Crystal & Symmetry & Case & Method & Remark & Result & experiment \\
\hline
PtMg$_{2}$BaSi & I4mm, no. 107 & - & DFT-r2SCAN & - & Re ε$_{r}$ at 633 nm wavelength -1.7; imaginary part of the relative permittivity at 633 nm 19 & - \\
In$_{2}$CaSe$_{4}$ & I422, no. 97 & - & r2SCAN+rVV10 & - & convex hull distance ΔE$_{hull}$ 73 meV per atom; atomisation energy per atom 3.69 eV per atom; crystallographic density D$_{x}$ 5.09 g/cc & - \\
GaPu & P4/mmm, no. 123 & - & DFT-PBEsol & not the ground state & total magnetic moment per atom 2.6 μB/atom & - \\
IrCd$_{2}$CaO$_{6}$ & P2$_{1}$/c, no. 14 & - & DFT-r2SCAN & - & principal component of the electric field gradient at the calcium site 2.46 ×10²¹ V/m²; η$_{Q}$(Ca) 0.86; magnitude of C$_{Q}$(Ca) 2.43 MHz; highest-frequency Ca NQR line 0.480 MHz; principal component of the electric field gradient at the cadmium site -8.99 ×10²¹ V/m²; η$_{Q}$(Cd) 0.35 & - \\
BiMgO3 & Pnma & - & r2SCAN with spin–orbit coupling & The undoped crystal's own electrons and holes change the coefficient by 10 μV/K or more up to 10²¹ per cm³ at 300 K, up to 10²¹ at 600 K and up to 10²¹ at 900 K, and the second set's often at heavier doping and lower temperature too. Those values hang on the overlap, and on giving electrons and holes the same relaxation time. r2SCAN can close a real gap. HSE06 gives these bands no gap & σ$_{aa}$/τ at zero doping and T = 300 K 76 ×10¹⁸ per Ω m s; σ$_{aa}$/τ at zero doping and T = 600 K 96 ×10¹⁸ per Ω m s; σ$_{aa}$/τ at zero doping and T = 900 K 100 ×10¹⁸ per Ω m s; undoped conductivity σ along lattice vector b divided by scattering time τ at 300 K 29 ×10¹⁸ per Ω m s; undoped conductivity σ along lattice vector b divided by scattering time τ at 600 K 34 ×10¹⁸ per Ω m s; undoped conductivity σ along lattice vector b divided by scattering time τ at 900 K 38 ×10¹⁸ per Ω m s & - \\
CdRb$_{3}$Br$_{5}$ & I4/mcm, no. 140 & - & r2SCAN+rVV10 & - & average net Bader charge per Rb atom 0.85 e; average net Bader charge per Cd atom 1.00 e; average net Bader charge per Br atom -0.71 e & - \\
VO2F & P1 & - & DFT-HSE06 & - & calculated E$_{g}$ 3.0 eV & - \\
film of Ru$_{3}$Lu on hafnium silicate & - & - & r2SCAN with HSE06 band edges & a learned potential made the glass; doubtful & Schottky barrier height for holes 4.94 eV & - \\
Pd$_{3}$Ir$_{3}$Fe & Cm, no. 8 & - & PET-OMat-S (machine-learned potential) & not the ground state & V/N 14 Å3/atom & - \\
fcc Ar & - & - & r2SCAN+rVV10 & - & electron occupation of the 3p subshell per argon atom 6.0; occupied Ar 3p band center relative to the valence band maximum -0.59 eV & - \\
AuCaP(10-12) surface & P6$_{3}$/mmc, no. 194 & - & DFT-r2SCAN & - & electron work function 3.4 eV & - \\
a-H$_{12}$O$_{10}$Si$_{78}$ (mass density 2.380 g cm⁻³) & - & - & r2SCAN+rVV10 & a learned potential made the glass & harmonic lattice specific heat C$_{V}$ at 100 K 0.300 J/(g K); harmonic lattice specific heat C$_{V}$ at 150 K 0.465 J/(g K); harmonic lattice specific heat C$_{V}$ at 200 K 0.596 J/(g K); harmonic lattice specific heat C$_{V}$ at 250 K 0.692 J/(g K); harmonic lattice specific heat C$_{V}$ at 300 K 0.762 J/(g K); harmonic lattice specific heat C$_{V}$ at 400 K 0.851 J/(g K) & - \\
Sc$_{2}$LuS$_{3}$ & P-3m1, no. 164 & - & PET-OMat-S (machine-learned potential) & - & Hill-averaged shear modulus G$_{H}$ 38.00 GPa; Young's modulus (Voigt–Reuss–Hill average) 101.1 GPa; C$_{11}$ 148.6 GPa; C$_{12}$ 61.08 GPa; C$_{13}$ 87.09 GPa; C$_{33}$ 123.5 GPa & - \\
F-43m boron arsenide (111)B/P6$_{3}$/mmc InGaO$_{3}$ (0001) heterostructure & - & - & r2SCAN+rVV10 with HSE06 band edges & - & valence band offset (BAs relative to InGaO$_{3}$) 3.83 eV; conduction band offset (BAs relative to InGaO$_{3}$) 2.28 eV & - \\
C$_{4}$H$_{4}$CdCl$_{2}$N$_{6}$ & C2/c, no. 15 & - & r2SCAN+rVV10 & - & mean Cd Bader volume 15.4 Å³; mean C Bader volume 8.9 Å³; mean N Bader volume 13.3 Å³; mean H Bader volume 5.3 Å³; mean Cl Bader volume 32.1 Å³ & - \\
a-Y$_{0.38}$Al$_{0.34}$Hf$_{0.28}$O$_{x}$N$_{y}$ (N/(N+O) = 0.44) & - & - & r2SCAN+rVV10 & a learned potential made the glass & average Born effective charge of Al 2.67 e; average Born effective charge of Hf 4.37 e; average Born effective charge of N -2.90 e; average Born effective charge of O -2.46 e; average Born effective charge of Y 3.76 e & - \\
FeVNb & Imma, no. 74 & - & DFT-r2SCAN & - & principal component of the electric field gradient at the niobium site -0.97 ×10²¹ V/m²; η$_{Q}$(Nb) 0.77; magnitude of C$_{Q}$(Nb) 7.51 MHz; highest-frequency Nb NQR line 1.19 MHz; principal component of the electric field gradient at the vanadium site -1.03 ×10²¹ V/m²; η$_{Q}$(V) 0.14 & - \\
Au2N2C2SO & Pm & - & DFT (LDA) & doubtful: it relaxed to a cell whose proportions differ from the given one's by over 8% & direction-averaged hole mass m$_{h}$ (harmonic mean) 0.755 m₀ & - \\
RuMnBi$_{2}$O$_{8}$ & Cmmm, no. 65 & - & r2SCAN+U & - & elastic tensor component C$_{44}$ 48.7 GPa; elastic tensor component C$_{55}$ 101 GPa; elastic tensor component C$_{66}$ 32.0 GPa & - \\
LiAu3Sn4 & P63mc & - & DFT-r2SCAN & - & worst-axis ρ$_{0λ}$ 35.0 ×10⁻¹⁶ Ω m² & - \\
Ir$_{2}$Mg$_{4}$YSr & Amm2, no. 38 & - & DFT (LDA) & doubtful: it includes the strain energy of another functional's geometry & formation energy from the elements -0.3 eV per atom & - \\
Bi$_{2}$TbLi$_{3}$ & P-3m1, no. 164 & holes & DFT-HSE06 & - & Seebeck coefficient at 300 K and a carrier concentration of 1e+18 cm⁻³ 30 μV/K; Seebeck coefficient at 300 K and a carrier concentration of 1e+19 cm⁻³ 108 μV/K; Seebeck coefficient at 300 K and a carrier concentration of 1e+20 cm⁻³ 41 μV/K & - \\
CuGdOSe & P4/nmm, no. 129 & - & DFT-HSE06 & - & V/N 17 Å3/atom & - \\
ordered In$_{0.6}$Al$_{0.4}$P$_{0.4}$As$_{0.6}$ & R3m, no. 160 & - & DFT-HSE06 & - & formation energy from the elements -0.4 eV per atom & - \\
amorphous Hf52Y48 oxynitride with 43% N & - & - & r2SCAN with HSE06's shift & a learned potential made the glass & calculated Tauc bandgap E$_{g}$ 3.419 eV; optical constant n at 633 nm 2.344 & - \\
amorphous Sb20Se80 & - & - & r2SCAN+rVV10 & a learned potential made the glass & dens. 4.779 g/cc; average number of nearest neighbors per atom 2.30; average bond length 2.531 Å; ΔE$_{form}$ -0.0289 eV per atom & - \\
Ba2GeTe2Se2 & P21/m & Te vacancy, site 2e at 0.61 0.25 0.91 & DFT-HSE06 & further charges may be stable & donor level (0/1+) above E$_{v}$ 0.18 eV; donor level (0/1+) below E$_{c}$ 1.37 eV & - \\
Al$_{2}$GaZn$_{4}$Mn$_{4}$Mo$_{2}$B$_{2}$ & Cmmm, no. 65 & - & DFT-r2SCAN & - & formation energy from the elements -0.2 eV per atom & - \\
galena (PbS) & Fm-3m & - & DFT-PBEsol & - & calculated E$_{g}$ 0.2 eV & band gap 0.41 eV (powder, diffuse reflectance) \\
CuInTe2 & I-42d & Te 3d5/2 core level & DFT-HSE06 & - & binding energy relative to the valence band maximum 569.60 eV & - \\
ordered Hf$_{0.5}$Zr$_{0.5}$S$_{1.5}$Se$_{0.5}$ & C2/m, no. 12 & sheet, 5 layers & r2SCAN+D3(BJ) & - & energy of cleavage 0.4 J/m^2 & - \\
Pd$_{6}$ScAs & P4/mmm, no. 123 & - & DFT-r2SCAN & - & worst-axis ρ$_{0λ}$ 26.8 ×10⁻¹⁶ Ω m² & - \\